{"compound": "Eu3UO7", "space_group": "P-1", "method": "DFT (r2SCAN)", "abs(m_spin) on U (SOC) [Bohr magnetons]": 0.10, "total spin magnetic moment with spin-orbit coupling [μB per formula unit]": 18.89}
{"compound": "Ba4GaSi3", "space_group": "Pmm2", "method": "DFT (r2SCAN)", "single-crystal elastic constant C44 [GPa]": 18.7, "single-crystal elastic constant C55 [GPa]": 10.5, "single-crystal elastic constant C66 [GPa]": 37.5}
{"compound": "Cmcm Pd3Te2(110) on P-3m1 La2O3(0001)", "method": "r2SCAN+rVV10 with HSE06 band edges", "remark": "this method failed a lab check: a barrier's change between two metals on one substrate", "barrier height Φ_Bn [eV]": 2.93, "barrier height Φ_Bp [eV]": 2.35}
{"compound": "Ru(10-10) [P63/mmc]/YSe(100) [Fm-3m] stack", "method": "r2SCAN+rVV10", "work of separation [J/m²]": 2.95, "shortest distance across the interface [Å]": 2.49, "contact potential difference (CPD) [eV]": 2.17}
{"compound": "Se (selenium)", "space_group": "P-1", "system": "pressure: 1 GPa", "method": "r2SCAN+D3(BJ)", "average volume per atom [Å³ per atom]": 28.7, "measured": "Se (P21/c) at ambient pressure: volume = 30.13 Å³/atom (diffraction)"}
{"compound": "Au4InSi (gold indium silicide)", "space_group": "P-1", "method": "DFT (r2SCAN)", "5d-projected local density of states at the Fermi level per eV per gold atom": 0.078, "5s-projected local density of states at the Fermi level per eV per indium atom": 0.13, "5p-projected local density of states at the Fermi level per eV per indium atom": 0.36, "3p-projected local density of states at the Fermi level per eV per silicon atom": 0.33}
{"compound": "HfGa2Al3 intermetallic", "space_group": "P-4m2", "method": "HISS", "lowest ω_opt(Γ) (< 0 if imaginary) [cm⁻¹]": 94.24}
{"compound": "ScInTe3 (scandium indium telluride)", "space_group": "Cmc21", "system": "Te_i defect", "method": "r2SCAN+rVV10 with HSE06 band edges", "remark": "further charges may be stable", "ε(+1/0) − E_v [eV]": 0.14, "donor ionization energy (+1/0) [eV]": 1.02, "ε(0/-2) − E_v [eV]": 1.01, "E_c − ε(0/-2) [eV]": 0.15}
{"compound": "Na2Mg2(C2O4)3·2H2O", "space_group": "P21/c", "method": "r2SCAN+rVV10", "hole mass along the b-axis [m_e]": 3.2, "effective mass of holes at 15° to the a-axis [m_e]": 10}
{"compound": "Rb2BiF5 (rubidium bismuth fluoride)", "space_group": "Pnma", "method": "DFT (r2SCAN)", "4p orbital population per Rb atom (occupied states)": 6.0, "band center ε_4p − E_VBM of occupied Rb states [eV]": -8.20, "6s orbital population per Bi atom (occupied states)": 1.9, "band center ε_6s − E_VBM of occupied Bi states [eV]": -7.29, "6p orbital population per Bi atom (occupied states)": 1.0, "band center ε_6p − E_VBM of occupied Bi states [eV]": -3.91}
{"compound": "Ca3Ga2P4", "space_group": "C2/c", "method": "DFT (r2SCAN)", "average LO phonon energy [meV]": 33}
{"compound": "Mn4MgSe2Te3", "space_group": "I-4m2", "system": "NSP calculation", "method": "TM", "remark": "doubtful: it includes the strain energy of another functional's geometry", "energy referenced to the solution from a ferromagnetic initial guess [meV per Mn atom]": 1402}
{"compound": "calcite-type gallium borate", "method": "Boltzmann equation in r2SCAN", "relative coherence contribution to the lattice thermal conductivity at 300 K (BTE, r2SCAN) [%]": 2.10, "ratio of maximum to minimum directional lattice thermal conductivity at 300 K from the Boltzmann transport equation with the r2SCAN functional": 1.04, "lattice thermal conductivity along the least conductive direction at 300 K (BTE, r2SCAN) [W/m·K]": 16.91, "average relative linewidth ⟨Γ/ω⟩ at 300 K from the r2SCAN phonon Boltzmann equation [%]": 1.09, "r²SCAN-calculated mean κ_ph at 300 K [W/m·K]": 17.11}
{"compound": "LiCaYMg3N4", "space_group": "P1", "method": "DFT (r2SCAN)", "average volume per atom [Å³ per atom]": 12.6}
{"compound": "K2Ag2PbF6 (potassium silver lead fluoride)", "space_group": "C2/m", "method": "DFT (r2SCAN)", "main component V_zz of the EFG tensor at Pb [×10²¹ V/m²]": -11.2, "EFG asymmetry (Pb)": 0.36}
{"compound": "Cs3Sm2TbTe6 (cesium samarium terbium telluride)", "space_group": "C2/m", "method": "r2SCAN+rVV10", "energy spacing of the two uppermost valence bands [eV]": 0.00}
{"compound": "Rb2CuTaS4 (rubidium copper tantalum sulfide)", "space_group": "Fddd", "system": "temp. 300 K", "method": "r2SCAN+rVV10", "size of cubic forces relative to harmonic forces in per cent for classical thermal motion": 20, "% of heat-carrying phonon scattering from 4ph processes": 18, "percentage of κ_lat carried by phonon coherences": 13}
{"compound": "Ca4CuP3 (calcium copper phosphide)", "space_group": "P63/mmc", "method": "DFT (r2SCAN)", "density of states effective mass for electrons [m_e]": 5.0, "effective conduction band density of states (300 K) [cm⁻³]": 2.8e+20, "energy separation between the two lowest conduction bands [eV]": 0.00, "hole mass [m_e]": 0.48, "m_h* (DOS) [m_e]": 1.5, "valence band effective density of states N_v at 300 K [cm⁻³]": 4.5e+19}
{"compound": "half-Heusler PtTmSb", "system": "Va_Sb defect", "method": "r2SCAN with HSE06 band edges", "unpaired electron count at charge +1": 0.00, "unpaired electron count at charge 0": 1, "unpaired electron count at charge -1": 2}
{"compound": "Ca4SbBr5", "space_group": "Cmmm", "system": "temperature: 300, bands: hse06, carriers: holes, doping: 19", "method": "derived from HSE06 and from r2SCAN's bands fitted to HSE06's (with spin-orbit coupling)", "calculated energy gap including spin-orbit interaction [eV]": 2.37}
{"compound": "Lu4Zr3O12 (lutetium zirconium oxide)", "space_group": "P1", "system": "F_O defect, 1a site (0.07, 0.6, 0.9), most favorable growth conditions for the defect", "method": "r2SCAN with HSE06 band edges", "ΔE_f(q = +1) with the Fermi energy at the VBM [eV]": -3.96, "ΔE_f(q = 0) with the Fermi energy at the VBM [eV]": 0.66, "ΔE_f(q = -1) with the Fermi energy at the VBM [eV]": 6.01}
{"compound": "Sb2Te3(0001) [R-3m]/AlGa3N4(010) [Cm] [wurtzite (11-20)] stack", "method": "r2SCAN+rVV10", "work of separation [J/m²]": 0.48, "shortest distance across the interface [Å]": 2.87, "dipole potential step across the interface [eV]": -0.61}
{"compound": "Ca2TiO4 (calcium titanium oxide)", "space_group": "Pnma", "system": "vanadium-on-Ti substitution", "method": "r2SCAN with HSE06 band edges", "0–0 transition energy for hole capture starting from charge state 0 [eV]": 3.75, "relaxation energy for hole capture in charge state 0 [eV]": 1.12, "average phonon energy for hole capture in charge state 0 [meV]": 79, "lower bound on the Huang–Rhys factor S for hole capture in charge state 0": 14.1, "classical energy barrier for hole capture by multiphonon emission at charge 0 [eV]": 1.54, "vertical emission energy for radiative hole capture by the 0 state [eV]": 2.63}
{"compound": "FeCo2Pt", "space_group": "I-4m2", "method": "hybrid DFT (HSE06)", "calculated bandgap [eV]": 0.00}
{"compound": "RbNaOsCl6 (rubidium sodium osmium chloride)", "space_group": "C2", "method": "r2SCAN+rVV10", "abs(m_spin) on Os (SOC) [Bohr magnetons]": 1.11}
{"compound": "V2AlC MAX phase", "space_group": "P63/mmc", "system": "at 600 K", "method": "DFT (r2SCAN)", "frequency below which phonons contribute 50% of κ_L [cm⁻¹]": 208, "frequency below which phonons contribute 90% of κ_L [cm⁻¹]": 285}
{"compound": "1T-hafnium disulfide", "space_group": "P-3m1", "system": "Al_Hf defect, under the most favorable growth conditions for the defect", "method": "r2SCAN+rVV10 with HSE06 band edges", "remark": "further charges may be stable", "ΔE_f(q = +1) with the Fermi energy at the VBM [eV]": 1.54, "ΔE_f(q = 0) with the Fermi energy at the VBM [eV]": 1.54, "ΔE_f(q = -1) with the Fermi energy at the VBM [eV]": 1.72}
{"compound": "Ra2SrF6 (radium strontium fluoride)", "space_group": "Immm", "method": "DFT (r2SCAN)", "mean net atomic charge of Ra from Bader analysis [e]": 1.75, "mean net atomic charge of Sr from Bader analysis [e]": 1.73, "mean net atomic charge of F from Bader analysis [e]": -0.87}
{"compound": "C16H14N2O4S", "space_group": "P-1", "method": "hybrid DFT (HSE06)", "calculated bandgap [eV]": 3.15}
{"compound": "ScWB2", "space_group": "P2/c", "method": "DFT (r2SCAN)", "average interband ε₂ between 800 and 2500 nm": 26}
{"compound": "Ca3Cu2Sb3 (calcium copper antimonide)", "space_group": "Cmcm", "method": "DFT (r2SCAN)", "average volume per atom [Å³ per atom]": 24.4}
{"compound": "ZrTi2Ir2In3", "space_group": "Amm2", "method": "DFT (r2SCAN)", "volume-specific absorption cross-section σ_abs/V of a small sphere in H₂O (400–700 nm) [μm²/μm³]": 12, "volume-specific absorption cross-section σ_abs/V of a small sphere in H₂O (700–1350 nm) [μm²/μm³]": 3.3}